DFT results

AgGeBO4 (#82); DFT-r2SCAN (remark: signs depend on the cell's orientation); electro-optical coefficient r13: -1.00 pm/V; electro-optical coefficient r51: -0.97 pm/V; electro-optical coefficient r63: 0.85 pm/V; electro-optical coefficient r41: 0.24 pm/V
hexagonal U3O8; DFT-HSE06; maximum local spin moment: 0.586 Bohr magnetons
Y2Co2Cu (#71); AM05 (remark: doubtful: it includes the strain energy of another functional's geometry); ΔH_f: -0.16 eV per atom
Cu15Sb4BTe20 (I-4), pH: 7; a Pourbaix diagram (r2SCAN, with tabulated energies of ions and oxides); energy above the Pourbaix hull at pH = 7 and E = 1.23 V: 2.89 eV per atom; dissolved plus gaseous atom fraction on an O- and H-free basis (pH = 7, E = 1.23 V): 50 %; volume ratio of oxygen-containing solid products to the parent phase at pH 7 and 1.23 V: 0.5
LiAgCl2 (#115); MGGAC; m_h* (harmonic average over directions): 2.009 m0
Pd4Pt4Al (I4/mmm); DFT-r2SCAN; Drude plasma energy ħΩ_p: 5.86 eV; √⟨v_F²⟩: 4.20 ×10⁵ m/s; ρ·λ: 7.23 ×10⁻¹⁶ Ω m²; smallest principal plasma frequency: 5.55 eV; largest principal value of ω_p: 6.44 eV; electrical resistivity times electron mean free path (ρ·λ) for transport along the best axis: 6.29 ×10⁻¹⁶ Ω m²
TiPd12Au3 (#123); DFT-r2SCAN; 3d orbital population per Ti atom (occupied states): 2.6; occupied Ti 3d band centre relative to E_F: -2.59 eV; 4d orbital population per Pd atom (occupied states): 9.3; occupied Pd 4d band centre relative to E_F: -2.49 eV; 5d orbital population per Au atom (occupied states): 9.7; occupied Au 5d band centre relative to E_F: -4.01 eV
tetragonal Si3Ge(110) [diamond structure (100)]/tetragonal ZnSiAs2(100) interface, lattice match 2; r2SCAN+rVV10 with dielectric-dependent hybrid r2SCAN band edges (remark: not checked against measurements); valence band offset E_v(Si3Ge) − E_v(ZnSiAs2): 0.00 eV; conduction band offset E_c(Si3Ge) − E_c(ZnSiAs2): -0.97 eV
CrFe7 (#139); DFT-r2SCAN; average partial charge on chromium by Bader partitioning: 0.50 e; average partial charge on iron by Bader partitioning: -0.07 e
1L-PdS2/1L-PtS2; r2SCAN+rVV10; binding energy E_b: 15.77 meV/Å^2; vertical distance between the layers: 3.183 Å; interface dipole (ID): -0.128 eV
film of cubic ZrRu(110) on tetragonal AlGaAs2(112) [zincblende (110)]; r2SCAN+rVV10 (remark: this method failed a lab check: work of separation); W_sep: 2.74 J/m2
Sc2CuGa3 (#25); DFT-r2SCAN; wavelength at the reflectance minimum: 420 nm; reflectance at the dip: 44 %
Ba2HfTiO6 (#99); DFT-r2SCAN; NLO coefficient d_powder: 4.67 pm/V; largest second-harmonic generation d coefficient for all-parallel polarisations: 5.55 pm/V; Miller's rule coefficient Δ: 0.087 pm/V
Rh6PtGa (#12); DFT-r2SCAN; interband imaginary permittivity ε″ at 0.5 eV: 195; interband imaginary permittivity ε″ at 0.75 eV: 140; interband imaginary permittivity ε″ at 1 eV: 104; interband imaginary permittivity ε″ at 1.25 eV: 79; interband imaginary permittivity ε″ at 1.5 eV: 57; interband imaginary permittivity ε″ at 2 eV: 30
Ta(110)/1L WSSe (Se side down) contact; r2SCAN+rVV10; unrelaxed separation energy per unit area: 1.449 J/m2; vertical distance between the monolayer and the surface: 2.431 Å; work function Φ of the contact: 4.976 eV; ΔE_vac on adding the sheet: -0.086 eV
Zr2NiPd (Amm2); DFT-r2SCAN; average volume per atom: 17.9 Å³ per atom